Simulation summary

Within DFT-r2SCAN, Y5CN4 (space group R-3m) is found to have a distance to the convex hull of 93 meV per atom, an E_coh per atom of 6.30 eV/atom, a total DOS at the Fermi energy of 0.16 per eV per atom, a Sommerfeld parameter γ from the bare DOS at EF of 3.7 mJ/(mol K²) and a crystal density of 5.66 g/cc. Ni3Y2 (space group Immm) was studied in DFT-r2SCAN, where its distance to the convex hull equals 31 meV per atom, its E_coh per atom equals 4.78 eV/atom, its total DOS at the Fermi energy equals 0.97 per eV per atom, its Sommerfeld parameter γ from the bare DOS at EF equals 11.45 mJ/(mol K²) and its crystal density equals 6.78 g/cc. Sc2ZrN3 (space group Immm) was studied in r2SCAN, quasi-harmonic to first order, at constant pressure, with the electrons' part, if any, where its Cp(300 K) from r2SCAN equals 116.4 J/(mol K). Pd2NbSe3 (space group P21/m) was studied in r2SCAN+rVV10, where its distance to the convex hull equals 94 meV per atom, its E_coh per atom equals 4.54 eV/atom, its total DOS at the Fermi energy equals 0.56 per eV per atom, its Sommerfeld parameter γ from the bare DOS at EF equals 7.86 mJ/(mol K²) and its crystal density equals 7.17 g/cc. AgHfGe2 (space group P4/nmm) was studied in DFT-r2SCAN, where its distance to the convex hull equals 77 meV per atom, its E_coh per atom equals 4.53 eV/atom, its total DOS at the Fermi energy equals 0.36 per eV per atom, its Sommerfeld parameter γ from the bare DOS at EF equals 3.40 mJ/(mol K²), its crystal density equals 10.1 g/cc and its E_form (SOC) equals -0.281 eV/atom. CsCl-type PtZr was studied in DFT-r2SCAN, where its distance to the convex hull equals 231 meV per atom, its E_coh per atom equals 6.66 eV/atom, its total DOS at the Fermi energy equals 0.94 per eV per atom, its Sommerfeld parameter γ from the bare DOS at EF equals 4.46 mJ/(mol K²), its crystal density equals 12.74 g/cc and its E_form (SOC) equals -0.959 eV/atom. As measured, PtZr (Cmcm) has a formation enthalpy of -190 kJ/mol. B2 AlRu was studied in PET-OMAD-S (machine-learned potential), where its linear CTE α_avg (300 K) equals 8.260 ×10⁻⁶ K⁻¹, its Grüneisen γ(300 K) equals 1.810, its isobaric heat capacity Cp at room temperature equals 44.98 J/(mol K) and its entropy at 298.15 K equals 51.16 J/(mol K). Within DFT-r2SCAN, Sr4CaB3N6 (space group Im-3m) is found to have a distance to the convex hull of 15 meV per atom, an E_coh per atom of 5.28 eV/atom, a total DOS at the Fermi energy of 0.48 per eV per atom, a Sommerfeld parameter γ from the bare DOS at EF of 15.7 mJ/(mol K²) and a crystal density of 3.84 g/cc. Within PBEsol+DMFT, Sn4AuCo (space group P4/mmm) is found to have a γel of 7.674 mJ/(mol K²). RhCoMg2Sb2 (space group Ibam) was studied in DFT-r2SCAN, where its distance to the convex hull equals 55 meV per atom, its E_coh per atom equals 3.52 eV/atom, its total DOS at the Fermi energy equals 0.38 per eV per atom, its Sommerfeld parameter γ from the bare DOS at EF equals 5.40 mJ/(mol K²), its crystal density equals 6.64 g/cc and its E_form (SOC) equals -0.407 eV/atom. epsilon-Cu3Sb (space group Pmmn) was studied in DFT-r2SCAN, where its 50 K vibrational entropy equals 24.0 J/(mol K), its 100 K vibrational entropy equals 66.8 J/(mol K), its 200 K vibrational entropy equals 126.8 J/(mol K), its 298 K vibrational entropy equals 164.8 J/(mol K), its 600 K vibrational entropy equals 233.6 J/(mol K) and its 1000 K vibrational entropy equals 284.0 J/(mol K). Within DFT-r2SCAN, SmF3 (space group Pnma) is found to have a 50 K vibrational entropy of 5.6 J/(mol K), a 100 K vibrational entropy of 24.0 J/(mol K), a 200 K vibrational entropy of 64.4 J/(mol K), a 298 K vibrational entropy of 96.8 J/(mol K), a 600 K vibrational entropy of 161.2 J/(mol K) and a 1000 K vibrational entropy of 210.8 J/(mol K). In experiments on SmF3 (phase not stated), the standard entropy is 119.2 J/(mol K) (298 K). GaPd5 (space group C2/m) was studied in DFT-r2SCAN, where its distance to the convex hull equals 25 meV per atom, its E_coh per atom equals 4.22 eV/atom, its total DOS at the Fermi energy equals 0.63 per eV per atom, its Sommerfeld parameter γ from the bare DOS at EF equals 8.88 mJ/(mol K²) and its crystal density equals 11.28 g/cc. Ag6RhBa8 (space group R-3) was studied in DFT-r2SCAN, where its distance to the convex hull equals 55 meV per atom, its E_coh per atom equals 2.80 eV/atom, its total DOS at the Fermi energy equals 0.65 per eV per atom, its Sommerfeld parameter γ from the bare DOS at EF equals 22.8 mJ/(mol K²) and its crystal density equals 5.19 g/cc. Within PBEsol+DMFT, Nb3WO8 (space group Pm-3m) (+2.4% uniaxial strain along [111]) is found to have a γel of 115.79 mJ/(mol K²). Within DFT-r2SCAN, BaSeO3 (space group P21/m) is found to have a 50 K vibrational entropy of 16.5 J/(mol K), a 100 K vibrational entropy of 48.5 J/(mol K), a 200 K vibrational entropy of 99.0 J/(mol K), a 298 K vibrational entropy of 136.0 J/(mol K), a 600 K vibrational entropy of 212.5 J/(mol K) and a 1000 K vibrational entropy of 273.5 J/(mol K). As measured, BaSeO3 (P21/m) has a standard entropy of 145.6 J/(mol K) (single crystal, 298 K, derived from solubility and formation enthalpy). LaRhSn (space group C2/m) was studied in DFT-r2SCAN, where its distance to the convex hull equals 0.0 meV per atom, its E_coh per atom equals 5.15 eV/atom, its total DOS at the Fermi energy equals 0.33 per eV per atom, its Sommerfeld parameter γ from the bare DOS at EF equals 2.37 mJ/(mol K²), its crystal density equals 8.16 g/cc and its E_form (SOC) equals -0.935 eV/atom. In the lab, LaRhSn (P-62m) shows a Sommerfeld coefficient of 11.16 mJ/(mol K²) (from the heat capacity, on a single crystal). Ti2AlC MAX phase (space group P63/mmc) was studied in PBEsol+DMFT at 600 K with a fixed double counting, paramagnetic, where its DMFT spectral gap in the paramagnetic state equals 0.0 eV, its DMFT mass enhancement equals 1.12, its coefficient of the T-linear electronic heat capacity per formula unit in DMFT equals 3.4 mJ/(mol K²), its instantaneous local moment from dynamical mean-field theory equals 1.557 μB and its long-time local moment from DMFT equals 0.09 μB. Experimentally, it has a band gap of 0 eV (MAX phase, a metal, no gap) and a Sommerfeld coefficient of 4.6 mJ/(mol K²) (MAX phase, low-temperature heat capacity). Sc3Nb (space group Pmm2) was studied in DFT-r2SCAN, where its distance to the convex hull equals 122 meV per atom, its E_coh per atom equals 4.51 eV/atom, its total DOS at the Fermi energy equals 0.91 per eV per atom, its Sommerfeld parameter γ from the bare DOS at EF equals 8.60 mJ/(mol K²) and its crystal density equals 4.23 g/cc. Within DFT-PBEsol, zircon VLuO4 is found to have a linear CTE α_avg (300 K) of 3.872 ×10⁻⁶ K⁻¹, a Grüneisen γ(300 K) of 0.697, an isobaric heat capacity Cp at room temperature of 112.20 J/(mol K) and an entropy at 298.15 K of 122.34 J/(mol K). When it is measured, the linear thermal expansion coefficient is 6.34 10⁻⁶/K (zircon, 298 to 1273 K, average over axes, high-temperature XRD). CoB (space group P-6m2) (on the lattice of RuB) was studied in PBEsol+DMFT, where its γel equals 5.976 mJ/(mol K²). Experiment gives unstrained CoB (Pnma) a Sommerfeld coefficient of 0.66 mJ/(mol K²). Ni5Sb2 with Ag on 8 of 20 Ni sites and Pb on 4 of 8 Sb sites was studied in DFT-r2SCAN (remark: it fails the test of stability), where its volume change on formation from the elements equals -10.78 %, its ΔHf equals 0.0806 eV/atom and its reaction energy for formation from competing phases equals 0.1534 eV/atom. Co3N (space group P6322) (-0.5% biaxial strain in the (11-20) plane) was studied in PBEsol+DMFT, where its γel equals 40.96 mJ/(mol K²). Y2Rh3PtGa4 (space group P-4m2) was studied in DFT-r2SCAN, where its distance to the convex hull equals 39 meV per atom, its E_coh per atom equals 5.07 eV/atom, its total DOS at the Fermi energy equals 0.45 per eV per atom, its Sommerfeld parameter γ from the bare DOS at EF equals 10.5 mJ/(mol K²), its crystal density equals 8.96 g/cc and its E_form (SOC) equals -0.904 eV/atom.